With r2SCAN+U, we obtain for MgCd2(PO4)2 (space group P-1, no. 2) a calculated E_gap of 3.65 eV.
With r2SCAN, we obtain for Ta5V5Cu2 (space group Pmmm, no. 47) (SL with (m, n) = (1, 1)) a calculated E_gap of 0.00 eV.
Calculations on La6Ge3TeSe2 (space group C2/m, no. 12) with HSE06 yield a calculated E_gap of 0.00 eV.
With HSE06, we obtain for TlHfSe2F (space group P21/m, no. 11) a calculated E_gap of 1.83 eV.
With B1WC, we obtain for Zr3S2Se4 (space group R3, no. 146) (at a pressure of 1.5 GPa) a calculated E_gap of 1.11 eV.
Calculations on InGa4P2N2Sb (space group Cm, no. 8) with HSE06 yield a calculated E_gap of 0.00 eV.
With r2SCAN, we obtain for HfCu2Au2 (space group R-3m) a calculated E_gap of 0.00 eV.
With HSE06, we obtain for ZnAu2Ga (space group P63/mmc) a calculated E_gap of 0.00 eV.
Calculations on HfTaSi2C4 (space group P3m1) with TPSS yield a calculated E_gap of 0.00 eV.
With HSE06, we obtain for RbK2CrF6 (space group P21/c, no. 14) a calculated E_gap of 6.02 eV.
With r2SCAN, we obtain for Na2CdSn (space group P63/mmc, no. 194) a calculated E_gap of 0.00 eV.
With HSE06, we obtain for ZrTi2Ni4Sb4 (space group I-42m, no. 121) a calculated E_gap of 0.94 eV.
Calculations on SrZn4Te5 (space group P213, no. 198) with HSE06 yield a calculated E_gap of 2.20 eV.
Calculations on MgCN2 (space group R-3m, no. 166) with DD-r2SCANH yield a calculated E_gap of 6.64 eV.
With r2SCAN, we obtain for CsBa2SiO4F (space group I4/mcm) a calculated E_gap of 4.90 eV.
With HSE06, we obtain for BaHfF6 (space group R-3) a calculated E_gap of 9.74 eV.
With r2SCAN, we obtain for Y5CoIn2 (space group Pbam, no. 55) a calculated E_gap of 0.00 eV.
With r2SCAN, we obtain for the VPd2NiGe2(001) surface (space group P21/m, no. 11) (film thickness 14.4 Å) a calculated E_gap of 0.00 eV.
Calculations on LaCoP2 (space group P4/nmm, no. 129) with HSE06 yield a calculated E_gap of 0.00 eV.
Calculations on RuHBrCl6 (space group C2, no. 5) with HSE06 yield a calculated E_gap of 1.60 eV.
Calculations on TlYSeS (space group P-6m2, no. 187) with HSE06 yield a calculated E_gap of 1.84 eV.
With HSE06, we obtain for Y3SbSe2 (space group Immm) a calculated E_gap of 0.00 eV.
With DD-r2SCANH, we obtain for sulvanite Cu3NbS4 (space group P-43m, no. 215) a calculated E_gap of 2.95 eV.
Calculations on Tl4PoSe4 (space group C2/m, no. 12) with r2SCAN+rVV10 yield a calculated E_gap of 0.19 eV.
With HSE06, we obtain for SiAs (space group I4mm, no. 107) a calculated E_gap of 0.00 eV. Experimentally, SiAs (C2/m) has a band gap of 1.45 eV (powder, diffuse reflectance).
Calculations on Re3SnGe2 (space group P6/mmm) with HSE06 yield a calculated E_gap of 0.00 eV.
Calculations on HfVBr6 (space group P-31m, no. 162) (ferromagnetic alignment) with evGW0@r2SCAN yield a calculated E_gap of 2.30 eV.
With WC, we obtain for Au5Si (space group P-62m, no. 189) a calculated E_gap of 0.00 eV.
Calculations on orthorhombic AgCNS (space group Pnnm) (+2% uniaxial strain along [001], other dimensions held) with GW (G0W0@r2SCAN) yield a calculated E_gap of 3.89 eV. Experiment gives AgCNS (C2/c) a band gap of 3.4 eV (powder, nanostructure, diffuse reflectance).
With rev-vdW-DF2, we obtain for AlB2-type YSi2 a calculated E_gap of 0.00 eV. Measurements on YSi2 (phase not stated) find a band gap of 0 eV (metallic, no gap).
With GW (G0W0@r2SCAN), we obtain for Be2SnSiAs4 (space group I-4, no. 82) (+1.6% (110) biaxial strain) a calculated E_gap of 1.27 eV.
With HSE06, we obtain for ZnInGaSe3S (space group P1, no. 1) a calculated E_gap of 2.41 eV.